formula; symmetry; case; theory; remark; result; measured
hexagonal Hf6GaSb2; P-62m, #189; -; r2SCAN; -; "hull distance 0.0 meV atom⁻¹; cohesive energy of the solid 5.69 eV/atom; D(E_F) 0.28 per eV per atom; bare Sommerfeld coefficient 5.85 mJ/(mol K²); theoretical density 12.11 g/cm^3; SOC-corrected formation energy -0.572 eV/atom"; -
orthorhombic LaMg4Ni2; Cmmm, #65; -; r2SCAN; -; "hull distance 61 meV atom⁻¹; cohesive energy of the solid 2.98 eV/atom; D(E_F) 0.59 per eV per atom; bare Sommerfeld coefficient 9.80 mJ/(mol K²); theoretical density 4.11 g/cm^3"; -
tetragonal CoNiZn2; I4/mmm, #139; -; PBEsol+DMFT; -; electronic specific heat coefficient 9.296 mJ/(mol K²); -
Ti0.42N0.36Zr0.22 glass; -; -; r2SCAN; a learned potential made the glass; "vibrational entropy at room temperature 2.63 k_B per atom; phonon zero-point energy 57.4 meV atom⁻¹"; -
orthorhombic Nb2Ge; Pnma, #62; -; r2SCAN; -; "hull distance 0.0 meV atom⁻¹; cohesive energy of the solid 6.09 eV/atom; D(E_F) 0.37 per eV per atom; bare Sommerfeld coefficient 2.61 mJ/(mol K²); theoretical density 8.36 g/cm^3"; -
orthorhombic Cr3Ni5; Cmmm, #65; -; PBEsol+DMFT; -; electronic specific heat coefficient 67.096 mJ/(mol K²); -
cubic ScHf7Os8; Pm-3m, #221; -; r2SCAN, harmonic, at constant volume; -; r2SCAN harmonic phonon heat capacity at 298 K 381 J/(mol K); -
trigonal Hf2S; P-3m1, #164; -; r2SCAN; -; "hull distance 30 meV atom⁻¹; cohesive energy of the solid 6.37 eV/atom; D(E_F) 0.24 per eV per atom; bare Sommerfeld coefficient 1.71 mJ/(mol K²); theoretical density 11.15 g/cm^3; SOC-corrected formation energy -1.140 eV/atom"; Hf2S (P63/mmc): density = 11 g/cm³ (x-ray)
triclinic CuCoB2O5; P-1, #2; -; PET-OMat, harmonic, on a structure that the potential relaxed and DFT didn't; -; "upper edge divided by lower edge of the lowest-frequency gap in the phonon spectrum computed with a machine-learning force field (1 without a gap) 1.12; zero-point vibrational energy (ZPVE) from a machine-learning interatomic potential 93.8 meV atom⁻¹; vibrational contribution to the entropy at T = 298 K (ML potential) 161.1 J/(mol K)"; -
zinc-blende AlP; F-43m, #216; -; r2SCAN, quasi-harmonic to first order, at constant pressure, with the electrons' part, if any; -; C_p(300 K) from r2SCAN 41.0 J/(mol K); heat capacity = 42.2 J/(mol K) (300 K)
triclinic NiPt; P1, #1; -; r2SCAN; -; "hull distance 54 meV atom⁻¹; cohesive energy of the solid 5.24 eV/atom; D(E_F) 0.84 per eV per atom; bare Sommerfeld coefficient 3.96 mJ/(mol K²); theoretical density 15.87 g/cm^3; SOC-corrected formation energy -0.070 eV/atom"; "NiPt (P4/mmm): formation enthalpy = -19 kJ/mol (298 K, calorimetry); Pt0.5Ni0.5 (alloy, disordered fcc, Fm-3m): Sommerfeld coefficient = 12.81 mJ/(mol K²) (polycrystal, disordered, low-temperature specific heat)"
rhombohedral SrMg2Ga4Al; R-3m, #166; -; r2SCAN; -; "hull distance 145 meV atom⁻¹; cohesive energy of the solid 2.72 eV/atom; D(E_F) 0.41 per eV per atom; bare Sommerfeld coefficient 7.60 mJ/(mol K²); theoretical density 4.28 g/cm^3"; -
YAg2ScO4; Pbcm; -; PET-MAD, harmonic, on a structure that the potential relaxed and DFT didn't; -; "upper edge divided by lower edge of the lowest-frequency gap in the phonon spectrum computed with a machine-learning force field (1 without a gap) 1; zero-point vibrational energy (ZPVE) from a machine-learning interatomic potential 54.9 meV atom⁻¹; vibrational contribution to the entropy at T = 298 K (ML potential) 199.2 J/(mol K)"; -
orthorhombic NbP; Pnma, #62; -; PBEsol+DMFT; -; electronic specific heat coefficient 2.190 mJ/(mol K²); NbP (I41md): Sommerfeld coefficient = 0.15 mJ/(mol K²) (below 10 K, from the heat capacity, on a single crystal)
tetragonal MnCu4Al5; P4/mmm, #123; -0.75% biaxial strain parallel to (100); PBEsol+DMFT; -; electronic specific heat coefficient 28.01 mJ/(mol K²); -
V6Fe3B; Cmcm; double counting: fixed, bands: r2scan, kelvin: 600; r2SCAN+DMFT at 600 K with a fixed double counting; -; "magnetic-ion share of the DMFT DOS at the gap edge where that share is smaller (0 if gapless or if a wide band sets the gap) 0.00 %; electronic heat capacity coefficient by DMFT 58 mJ/(mol K²)"; -
orthorhombic NaAlO2; Pna21, #33; -; r2SCAN; -; "vibrational entropy S_vib at T = 50 K 3.2 J/(mol K); vibrational entropy S_vib at T = 100 K 14.8 J/(mol K); vibrational entropy S_vib at T = 200 K 43.6 J/(mol K); vibrational entropy S_vib at T = 298 K 69.2 J/(mol K); vibrational entropy S_vib at T = 600 K 126.4 J/(mol K); vibrational entropy S_vib at T = 1000 K 174.4 J/(mol K)"; standard entropy = 70.4 J/(mol K) (298 K)
trigonal TiSi2C3; P3m1, #156; -; r2SCAN; -; "lowest optical phonon frequency at Γ (imaginary shown as negative) 141.9 cm-1; α_V/3 (300 K) 2.423 ppm/K; basal-plane linear expansion coefficient α_⊥ at room temperature 2.335 ppm/K; c-axis coefficient of thermal expansion (CTE) at room temperature 2.599 ppm/K; thermodynamic Grüneisen parameter γ_th at room temperature 0.660; Cp (300 K) 90.42 J/(mol K)"; -
orthorhombic TaZr2MoP4; Pmm2, #25; -; PBEsol+DMFT; -; electronic specific heat coefficient 13.144 mJ/(mol K²); -
orthorhombic MgPt3O6; Cmmm, #65; -; r2SCAN; -; "vibrational entropy S_vib at T = 50 K 10 J/(mol K); vibrational entropy S_vib at T = 100 K 40 J/(mol K); vibrational entropy S_vib at T = 200 K 109 J/(mol K); vibrational entropy S_vib at T = 298 K 172 J/(mol K); vibrational entropy S_vib at T = 600 K 317 J/(mol K); vibrational entropy S_vib at T = 1000 K 437 J/(mol K)"; -
monoclinic VZn; P21/m, #11; -; r2SCAN; -; "cohesive energy of the solid 3.09 eV/atom; D(E_F) 0.54 per eV per atom; bare Sommerfeld coefficient 2.56 mJ/(mol K²); theoretical density 6.99 g/cm^3"; -
monoclinic NaCePdSe3; P21/m, #11; -; r2SCAN+rVV10; -; "hull distance 130 meV atom⁻¹; cohesive energy of the solid 4.30 eV/atom; D(E_F) 0.31 per eV per atom; bare Sommerfeld coefficient 4.38 mJ/(mol K²); theoretical density 5.55 g/cm^3"; -
RuIr3; I4/mmm; -; PBEsol+DMFT; -; electronic specific heat coefficient 9.076 mJ/(mol K²); -
Ti2NP; P63/mmc; -; PBEsol+DMFT; -; electronic specific heat coefficient 2.180 mJ/(mol K²); -